{"compound": "triclinic Sr(PF₆)F", "space_group": "P1̄", "system": "holes", "method": "HSE06 with spin–orbit coupling", "Seebeck coefficient at 600 K (doping 1e+18 per cm³) [μV/K]": 740, "Seebeck coefficient at 600 K (doping 1e+19 per cm³) [μV/K]": 541, "Seebeck coefficient at 600 K (doping 1e+20 per cm³) [μV/K]": 342, "Seebeck coefficient at 600 K (doping 1e+21 per cm³) [μV/K]": 139}
{"compound": "In4NAs2P", "space_group": "P3m1", "method": "DFT (r2SCAN)", "formation energy [eV per atom]": -0.14}
{"compound": "orthorhombic SrInSnBi", "space_group": "Pmmm", "method": "r2SCAN+rVV10", "field gradient Vzz (Sr) [×10²¹ V/m²]": -0.68, "field gradient's asymmetry (Sr)": 0.22, "quadrupole coupling size (Sr) [MHz]": 5.02, "highest NQR line (Sr) [MHz]": 0.833, "field gradient Vzz (In) [×10²¹ V/m²]": -6.68, "field gradient's asymmetry (In)": 0.62}
{"compound": "triclinic C₈H₁₂O₄", "space_group": "P1̄", "method": "r2SCAN+rVV10", "mean electron effective mass [electron masses]": 5.60}
{"compound": "monoclinic ordered Hf₀.₅Ti₀.₅O₂", "space_group": "C2/c", "method": "DFT (r2SCAN)", "shear modulus [GPa]": 97, "Young's modulus [GPa]": 255}
{"compound": "monoclinic Y₄Mg₅Ni₂", "space_group": "P2/m", "method": "DFT (r2SCAN)", "permittivity at 633 nm (ε1)": -6.9, "permittivity at 633 nm (ε2)": 12}
{"compound": "tetragonal CoNi₂Al₃", "space_group": "P4/mmm", "method": "DFT (r2SCAN)", "unscreened plasma energy of free electrons [eV]": 6.18, "least unscreened plasma energy over polarisations [eV]": 5.26, "lowest plasmon [eV]": 18.35, "sunlight absorbed by an opaque piece [%]": 42, "daylight through a 10 nm film [%]": 42, "width of hyperbolic range [eV]": 0.00}
{"compound": "BaCaV2O7", "space_group": "Pnma", "method": "r2SCAN+U", "shear modulus [GPa]": 23, "Young's modulus [GPa]": 61}
{"compound": "cubic EuCrF₆", "space_group": "Fm3̄m", "method": "r2SCAN+U shifted to the HSE06 gap", "onset of direct absorption at 10 per μm [eV]": 3.14, "direct absorption at 589 nm [per μm]": 0.00, "efficiency of an ideal solar cell 0.5 μm thick by direct absorption [%]": 2.4}
{"compound": "rhombohedral LaAlO₃(112̄0) covered by cubic LaPd₃(110)", "method": "r2SCAN+rVV10", "remark": "this method failed a lab check: work of separation", "work of separation [J/m²]": 1.47}
{"compound": "rhombohedral Na₄MnPu₃Se₈", "space_group": "R3̄m", "method": "r2SCAN+rVV10", "band centre from the Fermi level (filled shells, Se 4p) [eV]": -2.57}
{"compound": "F-43m GaN(111)B on P63/mmc MoSe2(0001), fit 2", "method": "r2SCAN+rVV10", "work of separation [J/m²]": 0.515, "shortest distance across [Å]": 2.88, "interface dipole [eV]": 0.339}
{"compound": "calcite-type MgCO₃", "system": "Li interstitial, under the most favorable growth conditions for the defect", "method": "r2SCAN with HSE06 band edges", "remark": "further charges may be stable", "formation energy with Fermi level in mid gap [eV]": 2.08}
{"compound": "tetragonal MnPt₂Au", "space_group": "P4/mmm", "method": "DFT (r2SCAN)", "log moment slope with log volume": 0.14, "hydrostatic bulk modulus [GPa]": 196}
{"compound": "monoclinic BiTe₂", "space_group": "C2/m", "method": "r2SCAN with spin–orbit coupling", "remark": "The undoped crystal's own electrons and holes change the coefficient by 10 μV/K or more up to 10¹⁹ per cm³ at 300 K, up to 10¹⁹ at 600 K and up to 10²⁰ at 900 K, and the second set's often at heavier doping and lower temperature too. Those values hang on the gap, and on giving electrons and holes the same relaxation time. r2SCAN usually makes a gap too narrow. HSE06 gives these bands a gap of 0.15 eV", "undoped Seebeck coefficient (third, 300 K) [μV/K]": -10, "undoped Seebeck coefficient (third, 600 K) [μV/K]": -58, "undoped Seebeck coefficient (third, 900 K) [μV/K]": -79}
{"compound": "tetragonal CuAlAt₄", "space_group": "I4̄", "method": "r2SCAN+rVV10", "nearest neighbours (Al–At) [Å]": 2.67, "nearest neighbours (Cu–At) [Å]": 2.69}
{"compound": "In2TiO5", "space_group": "Cmcm", "method": "DFT (r2SCAN)", "electron mass (along c) [m_e]": 0.89, "electron mass (along b) [m_e]": 1.1, "electron mass (along a) [m_e]": 1.2}
{"compound": "tetragonal KN₃", "system": "[100] axis strained uniaxially by -1%", "method": "DFT (r2SCAN)", "volume [Å³ per atom]": 16.2, "experimental value": "unstrained KN3 (I4/mcm): volume 16.62 Å³/atom (diffraction)"}
{"compound": "hexagonal KZn(CO₃)F", "space_group": "P6̄c2", "method": "hybrid DFT (HSE06)", "calculated band gap [eV]": 6.33}
{"compound": "triclinic P₅N₅Br₁₀", "space_group": "P1̄", "method": "r2SCAN+rVV10 shifted to the HSE06 gap", "refractive index at 589 nm (at 29° from b)": 1.85, "refractive index at 589 nm (at 25° from c)": 1.88, "refractive index at 589 nm (at 46° from a)": 1.98}
{"compound": "ZrRuRhGa", "space_group": "F-43m", "method": "TPSS", "formation energy [eV per atom]": -0.80}
{"compound": "monoclinic Mg₅Zn₁₂Al₂", "space_group": "C2/m", "method": "DFT (r2SCAN)", "field gradient Vzz (Al) [×10²¹ V/m²]": -0.58, "field gradient's asymmetry (Al)": 0.57, "quadrupole coupling size (Al) [MHz]": 2.06, "highest NQR line (Al) [MHz]": 0.585}
{"compound": "La4Ti9Si4O30", "space_group": "C2/m", "method": "r2SCAN+U", "net magnetic moment [μB per atom]": 0.09}
{"compound": "Ga4As3P", "space_group": "P-43m", "system": "holes", "method": "HSE06 with spin–orbit coupling", "highest power factor over relaxation time (300 K) [×10¹⁰ W/(m K² s)]": 8.6, "highest power factor over relaxation time (600 K) [×10¹⁰ W/(m K² s)]": 31, "highest power factor over relaxation time (900 K) [×10¹⁰ W/(m K² s)]": 62}